- LiSbTeO6 in P-31c: DFT-r2SCAN volume 12 Å³ per atom
- cubic RbLi3Ta4O12 in Im-3: DFT-r2SCAN volume 11 Å³ per atom
- monoclinic LiSn2O3(OH)3 in Cm: r²SCAN+rVV10 volume 10 Å³ per atom
- fcc ruthenium, -1% biaxial strain in the (111) plane: DFT-r2SCAN volume 13 Å³ per atom [measured: unstrained Ru (P63/mmc): volume = 13.55 Å³/atom (diffraction)]
- tetragonal Nb3Al2 in P4/mbm: DFT-r2SCAN volume 17 Å³ per atom
- orthorhombic CaIrZnAl in Cmc2_1: DFT-r2SCAN volume 20 Å³ per atom
- tetragonal Ni2ZnGa in P4/mmm: DFT-r2SCAN volume 12 Å³ per atom
- trigonal BaSrRh2O6 in P3m1: mBEEF volume 14 Å³ per atom
- RbLi(NO3)2 in C2/c: DFT-r2SCAN volume 14 Å³ per atom
- hexagonal barium bromide, +3% uniaxial strain along [1-100]: TM volume 34 Å³ per atom [measured: unstrained BaBr2 (Pnma): volume = 33.90 Å³/atom (diffraction)]
- orthorhombic Sr2RhPdSn4 in Amm2: DFT-r2SCAN volume 25 Å³ per atom
- orthorhombic Tm3Cu4Si4 in Immm: DFT-r2SCAN volume 16 Å³ per atom
- Zr2PdPt3Al2 in P3m1: MACE-MPA-0 (machine-learned potential) volume 17 Å³ per atom
- monoclinic Cd2C3 in C2/m: LAK volume 16 Å³ per atom
- AuGeAs in R3m: MS2 volume 24 Å³ per atom
- half-Heusler TiPdGe: DFT-r2SCAN volume 17 Å³ per atom [measured: TiPdGe (P-62m): volume = 15.52 Å³/atom (293 K, diffraction)]